Computed values

Task: estimate the r²SCAN result for Sn-119 Mossbauer data on SnMnSbO$_6$ (C2/c, monoclinic).
Answer: Sn isomer shift relative to CaSnO$_3$ or SnO$_2$ 0.20 mm/s, ΔE$_Q$(Sn) 1.15 mm/s, Sn-site V$_{zz}$ -12.9 ×10²¹ V/m² and EFG asymmetry parameter η at the Sn site 0.67

Q: What does rVV10 give for bcc Ar?
A: The V/N is 34.9 Å3/atom.

Q: What does v2-sregTM give for Pt$_2$PdSi$_4$ (R$\bar{3}$m, rhombohedral) (-2.4% equibiaxial strain in (0001), other strain components zero)?
A: The D(E) averaged from about 0.2 eV below to about 0.2 eV above E$_F$ is 0.321 states/eV per atom.

Task: estimate the HSEsol result for Ga$_{16}$CdSr$_7$Te$_{16}$Se$_{16}$ (P2, monoclinic).
Answer: volumetric mass density 5.22 g/cm³ and formation energy with respect to competing phases 40 meV per atom

Task: estimate the r²SCAN result for Ag3Zn4F12 (Im-3).
Answer: phonon free energy at 50 K 39 meV per atom, phonon free energy at 100 K 36 meV per atom, phonon free energy at 200 K 19 meV per atom, phonon free energy at 298 K -7 meV per atom, phonon free energy at 600 K -130 meV per atom and phonon free energy at 1000 K -351 meV per atom

Q: What does r2SCAN+SOC give for hole carriers in WSe$_2$ (P$\bar{6}$m2, hexagonal) (remark: The undoped crystal's own electrons and holes change the coefficient by 10 μV/K or more up to 10¹⁸ per cm³ at 900 K, and the second set's often at heavier doping and lower temperature too. Those values hang on the gap, and on giving electrons and holes the same relaxation time. r2SCAN usually makes a gap too narrow. HSE06 gives these bands a gap of 1.42 eV)?
A: The Seebeck coefficient S at T = 600 K and doping concentration 1e+18 cm⁻³ is 613 μV/K, the Seebeck coefficient S at T = 600 K and doping concentration 1e+19 cm⁻³ is 417 μV/K, the Seebeck coefficient S at T = 600 K and doping concentration 1e+20 cm⁻³ is 233 μV/K and the Seebeck coefficient S at T = 600 K and doping concentration 1e+21 cm⁻³ is 76 μV/K.

Task: estimate the r²SCAN result for Nb$_3$ZrMg$_4$N$_8$ (R$\bar{3}$m, rhombohedral).
Answer: interband part of Im ε(ω) at a photon energy of 3 eV 8.8 and interband part of Im ε(ω) at a photon energy of 5 eV 3.6

Task: estimate the r²SCAN result for Pd$_8$LaCaB$_2$ (P6/mmm, hexagonal).
Answer: interband part of Im ε(ω) at a photon energy of 3 eV 11 and interband part of Im ε(ω) at a photon energy of 5 eV 6.2

Task: estimate the PBEsol result for V$_3$GeN$_2$ (P6$_3$/mmc, hexagonal) (constrained to the Ti$_3$GeN$_2$ lattice).
Answer: D(E) averaged from about 0.4 eV below to about 0.4 eV above E$_F$ 0.918 states/eV per atom, spin polarisation in the vicinity of the Fermi level 1.08 % and max. atomic spin moment m$_s$ 0.267 μ_B

Q: What does HISS give for ordered MgTe$_{0.25}$Se$_{0.75}$ (Pm$\bar{3}$m, cubic) (+2% equibiaxial strain in (111), other strain components zero) (remark: without LO-TO splitting)?
A: The highest-frequency Γ mode without LO–TO splitting is 249 cm^-1.

Task: estimate the r²SCAN result for Ba$_3$Ge$_4$Si$_2$ (C2/m, monoclinic).
Answer: real relative permittivity (n² − k²) at 633 nm 13 and imaginary permittivity ε″ at 633 nm 10

Task: estimate the r2SCAN+rVV10 result for Y$_4$SbTe$_2$S (P2/m, monoclinic).
Answer: modulus of the sulfur nuclear quadrupole coupling e²Qq/h 1.59 MHz and highest zero-field quadrupole resonance frequency of the S nuclei 0.821 MHz

Task: estimate the r²SCAN result for the (0001) surface of SmCuSi (P63/mmc) (ending in Sm over CuSi).
Answer: electron work function 3.33 eV

Experiment gives ZrCuNaSe3 (Pnma) a band gap of 1.0 eV (powder, diffuse reflectance).
Q: What does HSE06 give for ZrCuNaSe$_3$ (Pnma, orthorhombic)?
A: The theoretical smallest direct gap is 1.04 eV and the theoretical band gap with SOC is 1.02 eV.

Task: estimate the r²SCAN result for Y2Pd3Ge5 (Ibam).
Answer: interband part of Im ε(ω) at a photon energy of 3 eV 13 and interband part of Im ε(ω) at a photon energy of 5 eV 7.6

Q: What does r²SCAN give for a neutral vacant Sb site (Va$_{Sb}$) (4-fold site) in Ir$_4$Sr$_2$GeSb$_3$ (P$\bar{4}$m2, tetragonal) (30-atom supercell, elemental reference states)?
A: The defect formation enthalpy ΔH$_f$ is 1.88 eV.

Task: estimate the r2SCAN+rVV10 result for C14H8Cl2N4 (P21/c).
Answer: effective mass of electrons 14.00 mₑ

Q: What does r²SCAN give for NbTa$_2$Ti (Fm$\bar{3}$m, cubic)?
A: The spectral reflectance R(λ) at 450 nm is 47 %, the spectral reflectance R(λ) at 550 nm is 43 %, the spectral reflectance R(λ) at 633 nm is 49 % and the spectral reflectance R(λ) at 650 nm is 53 %.

Task: estimate the Boltzmann equation in r2SCAN+rVV10 result for Al$_2$NaGeAs (P3m1, trigonal) (temperature: 300).
Answer: directionally averaged lattice thermal conductivity κ$_L$ at 300 K from the r2SCAN phonon BTE 5.63 W m-1 K-1, lattice thermal conductivity along the least conductive direction at 300 K (dispersion-corrected r2SCAN) 1.48 W m-1 K-1, lattice thermal conductivity anisotropy κ$_{max}$/κ$_{min}$ at 300 K (dispersion-corrected r2SCAN) 5.2, mean fractional phonon linewidth ⟨Γ/ω⟩ at T = 300 K from vdW-corrected r²SCAN 1.8 % and ratio of coherence conductivity κ$_c$ to total lattice thermal conductivity κ$_L$ at 300 K (BTE with the r2SCAN functional) 1.61 %

Task: estimate the r2SCAN+SOC result for holes in RbSn2Br5 (I4/mcm).
Answer: (PF/τ)_max (300 K) 13 ×10¹⁰ W/(m K² s), (PF/τ)_max (600 K) 21 ×10¹⁰ W/(m K² s) and (PF/τ)_max (900 K) 22 ×10¹⁰ W/(m K² s)

Q: What does r²SCAN give for Pt$_4$MoV (Pmmm, orthorhombic) (constrained to the NbMoPt$_4$ lattice)?
A: The average nearest-neighbor distance is 2.746 angstrom and the mean distance between the vanadium site and the 12 closest atoms is 2.783 angstrom.

Task: estimate the LAK result for Ru$_2$TiTa (P4/mmm, tetragonal).
Answer: D(E) averaged from about 0.2 eV below to about 0.2 eV above E$_F$ 0.830 states/eV per atom and mean Fermi velocity ⟨v$_F$⟩ 3.437 10⁵ m/s

Q: What does r²SCAN give for MnAu7 (I4/mmm)?
A: The spectral reflectance R(λ) at 450 nm is 49 %, the spectral reflectance R(λ) at 550 nm is 58 %, the spectral reflectance R(λ) at 633 nm is 71 % and the spectral reflectance R(λ) at 650 nm is 73 %.

Task: estimate the MACE-MPA-0 (machine-learned potential) result for TlAuBa$_2$O$_4$ (P4/mmm, tetragonal).
Answer: lowest zone-center optical phonon frequency (negative if imaginary) -63.85 cm^-1

Task: estimate the a learned potential result for amorphous Si70Al23Ti7 oxide.
Answer: specific mass 2.313 g/cm³, total atomic number density 67.683 atoms/nm³ and mean cation co-ordination number 4.057

Task: estimate the HSE06 result for Rb$_2$TeCl$_4$Br$_2$ (I4/mmm, tetragonal).
Answer: theoretical lowest direct bandgap 3.327 eV

Q: What does r2SCAN+rVV10 give for GaMg$_2$AgTe$_4$ (I$\bar{4}$2m, tetragonal)?
A: The bulk modulus B is 43 GPa.

Task: estimate the HSE06 result for UBi$_2$Cs$_3$Te$_6$ (C2/m, monoclinic).
Answer: theoretical energy band gap 1.47 eV

Task: estimate the r2SCAN+rVV10 result for Rb5KBr6 (C2/m).
Answer: V/N 39.2 Å3/atom

Task: estimate the r²SCAN result for Ga$_{16}$Pt$_9$Ba$_2$ (Immm, orthorhombic).
Answer: electronic density of states N(E$_F$) with SO coupling 0.35 per eV per atom

Q: What does r²SCAN give for BaB$_4$C$_2$N$_2$ (Cmce, orthorhombic)?
A: The net spin moment is 0.00 μ_B/atom.

Task: estimate the r²SCAN result for YPdSi3 (I4mm).
Answer: interband part of Im ε(ω) at a photon energy of 0.5 eV 59, interband part of Im ε(ω) at a photon energy of 0.75 eV 33, interband part of Im ε(ω) at a photon energy of 1 eV 29, interband part of Im ε(ω) at a photon energy of 1.25 eV 31, interband part of Im ε(ω) at a photon energy of 1.5 eV 30 and interband part of Im ε(ω) at a photon energy of 2 eV 23